formula & method & unit cell volume \\
\hline
PbSe (cubic, Fm-3m, 8 atoms per cell) & experiment & 230.3 Å³, or 28.79 Å³ per atom \\
TiC (fcc, Fm-3m, Z = 4, 298 K) & experiment & 80.06 Å³, or 10.01 Å³ per atom \\
HgF2 (fluorite or antifluorite, Fm-3m, 12 atoms per cell) & experiment & 171 Å³, or 14.25 Å³ per atom \\
C4H4N9O4 (P-1, 42 atoms per cell, 85 K, diffraction) & experiment & 432.8 Å³, or 10.31 Å³ per atom \\
LiNb3O8 (P21/c, 48 atoms per cell, diffraction) & experiment & 546.8 Å³, or 11.39 Å³ per atom \\
NaAuC2O3N6H6S4 (P-1, 46 atoms per cell, 90 K, diffraction) & experiment & 622.4 Å³, or 13.53 Å³ per atom \\
H7C5Br3N2 (P21/c, 68 atoms per cell, 150 K, diffraction) & experiment & 882.5 Å³, or 12.98 Å³ per atom \\
BaCo2As2 (I4/mmm, 10 atoms per cell, powder X-ray diffraction) & experiment & 197.8 Å³, or 19.78 Å³ per atom \\
H2C2N (Pna21, Z = 8, 200 K, diffraction) & experiment & 413.6 Å³, or 10.34 Å³ per atom \\
K2PtCl6 (K2PtCl6 type, Fm-3m, Z = 4, 120 K) & experiment & 910.2 Å³, or 25.28 Å³ per atom \\
P2W (Cmc21, 12 atoms per cell, diffraction) & experiment & 175.7 Å³, or 14.64 Å³ per atom \\
Pr6S4BrN3 (Pnma, Z = 4, diffraction) & experiment & 1264 Å³, or 22.56 Å³ per atom \\
Ba2CuGe2O7 (tetragonal, non-centrosymmetric, P-421m, Z = 2, X-ray diffraction) & experiment & 390.3 Å³, or 16.26 Å³ per atom \\
Sc2CoIr5B2 (Ti3Co5B2 type, P4/mbm, Z = 2, 298 K) & experiment & 262.3 Å³, or 13.12 Å³ per atom \\
C13H6N2S (P-1, Z = 2, 279 K, diffraction) & experiment & 512.7 Å³, or 11.65 Å³ per atom \\
NdRu4B4 (LuRu4B4 type, I41/acd, 72 atoms per cell) & experiment & 847.2 Å³, or 11.77 Å³ per atom \\
BaZnF4 (Cmc21, 24 atoms per cell, 113 K, diffraction) & experiment & 353.3 Å³, or 14.72 Å³ per atom \\
Ir2Sn3Se3 (rhombohedral, R-3, hexagonal axes, 96 atoms per cell, hexagonal setting) & experiment & 2151 Å³, or 22.41 Å³ per atom \\
LiAl5O8 (cubic primitive, P4332, 56 atoms per cell, low-temperature form, stable below 1295 C) & experiment & 494.4 Å³, or 8.83 Å³ per atom \\
HoPO4 (xenotime, I41/amd, 24 atoms per cell, single crystal, single-crystal X-ray diffraction) & experiment & 284.6 Å³, or 11.86 Å³ per atom \\
MgIn2O4 (H1_1 (spinel type), Fd-3m, Z = 8, diffraction) & experiment & 688.5 Å³, or 12.29 Å³ per atom \\
SrZn2As2O8 (P21/c, 52 atoms per cell, diffraction) & experiment & 774.2 Å³, or 14.89 Å³ per atom \\
RhBe (CsCl type, Pm-3m, 2 atoms per cell, X-ray diffraction) & experiment & 20.55 Å³, or 10.27 Å³ per atom \\
Ho5Co4Si14 (P21/c, Z = 2, diffraction) & experiment & 738.9 Å³, or 16.06 Å³ per atom \\
K3AgC4S4N4 (P21/c, 64 atoms per cell, 293 K, diffraction) & experiment & 1394 Å³, or 21.78 Å³ per atom \\
ZnH2O2 (P212121, Z = 4, 298 K, diffraction) & experiment & 214.4 Å³, or 10.72 Å³ per atom \\
CaIr3Si7 (rhombohedral ScRh3Si7 type, R-3c, hexagonal axes, Z = 6, single crystal, 100 K, single-crystal synchrotron XRD) & experiment & 995.2 Å³, or 15.08 Å³ per atom \\
ThRh3 (Pm-3m, 4 atoms per cell, diffraction) & experiment & 71.27 Å³, or 17.82 Å³ per atom \\
PuRu (Pm-3m, Z = 1, diffraction) & experiment & 38.05 Å³, or 19.03 Å³ per atom \\
CuBiS2 (Pnma, 16 atoms per cell, powder X-ray diffraction with Si standard) & experiment & 349.6 Å³, or 21.85 Å³ per atom \\
C6H6O2NSCl (Cc, 68 atoms per cell, 299 K, diffraction) & experiment & 800.1 Å³, or 11.77 Å³ per atom \\
CaCrSi4O10 (P4/ncc, Z = 4, powder X-ray diffraction) & experiment & 821.8 Å³, or 12.84 Å³ per atom \\